First-principles data

We ran r²SCAN on Sr2CaPt4Zn3 in P-4m2 and found that its resistivity times mean free path along worst axis is 22.8 ×10⁻¹⁶ Ω m².
When FeB-type LaCu (spin-restricted) is calculated with r²SCAN, the energy of formation is -0.16 eV/atom.
In the lab, NiTa2O6 (P42/mnm) shows a volume of 11.33 Å³/atom (diffraction). When trirutile nickel tantalate is calculated with revPBE, the volume is 11.8 Å³/atom.
We ran mBEEF on HfTeH2 in R3m, No. 160 and found that its volume is 13.5 Å³/atom.
When BiMg2InO6 in R3 is calculated with AFQMC on cohesion (against r²SCAN), the correction by AFQMC to the cohesive energy is -0.03 eV per atom.
We ran r²SCAN0 on Ca2MgO3 in P-3m1, No. 164 (remark: without LO-TO splitting) and found that its top optical phonon is 590 cm-1.
We ran r²SCAN on SiO2-B2O3-Na2O glass (molar ratio 74.2:15.1:10.7) (remark: a learned potential made the glass) and found that its static dielectric constant is 4.866.
When Zr5ZnSb9 in P4/n, No. 85 is calculated with r²SCAN, the states at the Fermi level is 0.30 per eV per atom.
When Hf3TiSe8 in R-3m, No. 166 is calculated with r²SCAN+D3(BJ), the energy of formation is -1.48 eV/atom.
When In2AsP in P-4m2, No. 115 is calculated with r²SCAN+rVV10 and r²SCAN, the strongest infrared line is 302 cm-1, the strongest infrared line's intensity is 566 km/mol, the total infrared intensity is 1276 km/mol and the highest polar longitudinal frequency is 324 cm-1.
We ran r²SCAN on EuTiN2 in Pmmn and found that its sunlight absorbed by an opaque piece is 72 %, its daylight through a 10 nm film is 63 %, its width of hyperbolic range is 0.00 eV and its mean interband ε2 from 800 to 2500 nm is 9.4.
When a neutral O vacancy in Ca10VO4(PO4)5F2 in Pm (O-rich) is calculated with r²SCAN, the defect formation energy is 5.12 eV.